MoNiN2 (P6_3/mmc, no. 194); r2SCAN; bulk modulus B_0 254 GPa
Sr4As2O (I4/mmm, no. 139); r²SCAN+SOC; undoped Seebeck coefficient α at 900 K (scattering rate ∝ DOS) -810 μV K⁻¹
Pd9NiSn2 (P4/mmm), Pb substituting for Sn, 1 in 4; WC (remark: doubtful: it includes the strain energy of another functional's geometry); substitution energy 1.0 eV
majindeite (Mo3Mg2O8), Mo self-interstitial (Mo(i)), at the defect's most favorable μ limit; r²SCAN with HSE06 band edges; formation energy (charge +1, Fermi level at VBM) 0.84 eV
ordered TiIn0.5Ga0.5 (P4/mmm, no. 123), Ti-site W (W(Ti)), 1-in-16 replacement; v2-sregTM; density of states N(E) averaged over approximately E_F ± 0.4 eV 0.687 states/eV per atom
AuCdCsS2 (Cmme, no. 67), geometry: r2SCAN-rVV10; G0W0@r²SCAN; calculated minimum direct band gap 3.91 eV
Ga2GeO5 (Cmcm, no. 63), Ga-on-Ge antisite defect (Ga(Ge)); r²SCAN with HSE06 band edges; FWHM at 300 K of the luminescence from electron capture by a centre of charge 0 0.72 eV
AcLi2RbSb2 (P-3m1, no. 164); r²SCAN+rVV10; energy above the hull (EAH) 0.0 meV atom⁻¹; E_coh 3.22 eV per atom; volumetric mass density 4.98 g/cm³; energy of formation including the spin-orbit interaction -0.970 eV per atom
VMg2N3 (Cmc2_1, no. 36), Mg vacancy (Vac(Mg)); r²SCAN with HSE06 band edges; zero-phonon line for electron capture in charge state -1 1.96 eV; lattice relaxation energy for electron capture by the -1 charge state 0.56 eV; mean phonon energy of the q → q − 1 electron-capture transition with q = -1 77 meV; lower limit of the Huang-Rhys parameter for electron capture at q = -1 7.3; classical CC-diagram barrier to nonradiative electron trapping by a defect of charge -1 0.88 eV; free-to-bound emission peak (radiative electron capture, initial q = -1) 1.40 eV
ZnLa2Se4 (Fd-3m, no. 227); r²SCAN+rVV10; shear modulus 19.8 GPa; elastic modulus (E) 53.1 GPa; Poisson ratio (ν) 0.34; volumetric mass density 5.22 g/cm³; modulus of hydrostatic compression 55.4 GPa; A^U 0.02 [measured: ZnLa2Se4 (phase not stated): density = 5.68 g/cm³ (calculated (crystallographic) density)]
Al3Au5 (P4/mmm, no. 123); r2SCAN; DOS at E_F 0.23 per eV per atom
CaCuAl (Pbcm); r2SCAN; product of resistivity and electron mean free path along the least favourable axis 28.6 ×10⁻¹⁶ Ω m²
AgHIBr (R3m, no. 160); r²SCAN+rVV10; effective hole mass parallel to the ab plane 0.82 m0; m*_h,∥c 9.0 m0
CrNiBi2O6 (P2_1/c, no. 14); r²SCAN+U; magnetic moment on the nickel atom 1.66 μ_B; magnetic moment on the chromium atom 2.18 μ_B
KNi2AlO6 (R-3); r²SCAN+U; bulk modulus B_0 76 GPa
Nb2Se3 (10-1)/Pd3B (110) interface; r²SCAN+rVV10; interface separation energy 1.26 J m⁻²; d_min (film–substrate) 2.48 Å; work function difference (Nb2Se3 minus Pd3B) -0.100 eV
alpha-TeO2; r2SCAN; temperature coefficient of the band gap at 300 K -0.82 meV/K; ΔE_g(ZPR) -420 meV; E_g(300 K) − E_g(static lattice) -574 meV; E_g(300 K) − E_g(0 K) -154 meV; isotropic average of the electronic dielectric tensor 5.00 [measured: electronic permittivity = 5.38 (alpha, tetragonal paratellurite, single crystal, along c, 300 K, FT-IR reflectance)]
CdF2 (110)/Ca2Nb2O7 (110) interface; r²SCAN+rVV10; interface separation energy 1.08 J m⁻²; d_min (film–substrate) 2.07 Å; interfacial dipole shift -0.0252 eV
PdErSb (F-43m, no. 216), valence-band holes; r²SCAN+SOC (remark: The undoped crystal's own electrons and holes change the coefficient by 10 μV/K or more up to 10¹⁸ per cm³ at 300 K, up to 10¹⁹ at 600 K and up to 10²⁰ at 900 K, and the second set's often at heavier doping and lower temperature too. Those values hang on the gap, and on giving electrons and holes the same relaxation time. In the DFT code and without spin-orbit coupling, HSE06 gives these bands a gap of 0.43 eV); Seebeck coefficient S at T = 600 K and doping concentration 1e+18 cm⁻³ 55 μV K⁻¹; Seebeck coefficient S at T = 600 K and doping concentration 1e+19 cm⁻³ 152 μV K⁻¹; Seebeck coefficient S at T = 600 K and doping concentration 1e+20 cm⁻³ 126 μV K⁻¹
ZnNiCr2 (P4/mmm, no. 123); PBEsol; density of states N(E) averaged over approximately E_F ± 0.4 eV 0.768 states/eV per atom; largest single-site spin moment (m_max) 1.862 μ_B; E_MCA (positive: easy axis, negative: easy plane) -0.037 meV atom⁻¹; magneto-crystalline anisotropy energy (MAE) per volume (positive values favour an easy axis) -0.505 MJ/m³; orbital moment of the most magnetic element -0.008 μ_B; G_H 52.62 GPa
Pt2PdBa2 (C2/c, no. 15); r2SCAN; lightness (L*) 72; a* value 1; CIE b* 2; metric chroma C*_ab 2
Ga2Co3Ti (P-3m1, no. 164); r2SCAN; magnetization M 0.0 μB per atom
SrUNbO6 (P-31c); r²SCAN+U; energy above the hull (EAH) 44 meV atom⁻¹; volumetric mass density 6.11 g/cm³
Au10MgSr (Pmmm, no. 47); r2SCAN; product of resistivity and electron mean free path along the least favourable axis 23.3 ×10⁻¹⁶ Ω m²